Crystal	Space group	Case	experimental value	Method	Result
Ba2RhCu	P6_3/mmc	-	-	r2SCAN+rVV10	absorptive part of the interband relative permittivity at 3 eV 7.4; absorptive part of the interband relative permittivity at 5 eV 2.9
Cs2UNp2Se6	C2/m	-	-	r2SCAN+rVV10	formation energy -1.73 eV atom⁻¹
Na2Zn(PO4)(OH)	P21/c	-	-	r2SCAN meta-GGA	electron effective mass m_n* (density of states) 0.52 m_e; CB effective density of states at 300 K 9.3e+18 per cm³; E_CB2 − E_CB1 1.51 eV; hole effective mass 18 m_e; density-of-states mass m_d* for holes 20 m_e; effective valence band density of states (300 K) 2.2e+21 per cm³
Li2BiSbSe4	P2/m	-	-	SevenNet-0 (machine-learned potential)	formation energy -0.69 eV atom⁻¹
NbRuSb half-Heusler	-	-	-	the RPA on a second structure type (on r2SCAN's orbitals)	ΔE_RPA (ZrBeSi-type phase − this phase) 282 meV/atom
CrB-type niobium monoboride	-	under biaxial strain of +1.5% in the (010) plane	unstrained NbB (Cmcm): volume = 11.39 Å³/atom (diffraction)	r2SCAN+SOC	average volume per atom 11.7 Å³ per atom
Pd3CuBe2	P4/mmm	-	-	r2SCAN meta-GGA	palladium 4d density of states at the Fermi energy per eV per palladium atom 0.16; copper 3d density of states at the Fermi energy per eV per copper atom 0.13
Ni5Ga3Sn2	Cmcm	-	-	r2SCAN meta-GGA	formation energy -0.30 eV atom⁻¹